At the MS2 level, skutterudite cobalt triarsenide shows a heat of formation of -0.37 eV/atom.

According to r2SCAN meta-GGA, Ca<sub>2</sub>LaAg<sub>2</sub> in P4/mbm, #127 has a heat of formation of -0.22 eV/atom.

According to DFT-LDA, Ti2MnCdC in P4/mmm (remark: doubtful: it includes the strain energy of another functional's geometry) has a heat of formation of -0.32 eV/atom.

At the r2SCAN meta-GGA level, ordered Ta<sub>0.5</sub>Nb<sub>0.5</sub>Ni<sub>7</sub> in P4/mmm, #123 shows a heat of formation of -0.12 eV/atom.

According to AM05, CoGaAl in P4<sub>2</sub>/mmc, #131 has a heat of formation of -0.38 eV/atom.

According to r2SCAN meta-GGA, CsCaH<sub>2</sub>F in P4/mmm, #123 has a heat of formation of -1.58 eV/atom.

At the PBE0 level, In<sub>4</sub>(P<sub>2</sub>S<sub>6</sub>)<sub>3</sub> in P2<sub>1</sub>/c, #14 shows a heat of formation of -0.45 eV/atom.

According to r2SCAN meta-GGA, SrPtAs in P-6m2, #187 has a heat of formation of -1.16 eV/atom.

According to r²SCAN+D3(BJ), YPdGa<sub>2</sub> in Cmcm, #63 has a heat of formation of -0.89 eV/atom.

According to PBEsol+D3(BJ), SrLu<sub>2</sub>O<sub>4</sub> (strontium lutetium oxide) in Fd-3m, #227 (remark: doubtful: it includes the strain energy of another functional's geometry) has a heat of formation of -3.45 eV/atom.

At the r2SCAN meta-GGA level, CsBS<sub>3</sub>O<sub>11</sub> in P2<sub>1</sub>/c, #14 shows a heat of formation of -1.65 eV/atom.

At the r²SCAN+SOC level, Cu<sub>2</sub>Ga in P-3m1, #164 shows a heat of formation of -0.08 eV/atom.

At the r2SCAN meta-GGA level, Y<sub>4</sub>InSe<sub>3</sub> in R-3m, #166 shows a heat of formation of -1.65 eV/atom.

In experiments on CeAl2 (Fd-3m), the formation enthalpy is -150 kJ/mol (powder, 300 K, direct isoperibol calorimetry). At the r2SCAN meta-GGA level, CeAl<sub>2</sub> (cerium dialuminide) in Fd-3m, #227 shows a heat of formation of -0.52 eV/atom.

At the HSE06 hybrid DFT level, TiNbCN in Pmm2, #25 (remark: doubtful: it includes the strain energy of another functional's geometry) shows a heat of formation of -0.74 eV/atom.

According to DFT (PBEsol), Hf<sub>6</sub>N<sub>2</sub>O in P-31m, #162 has a heat of formation of -1.49 eV/atom.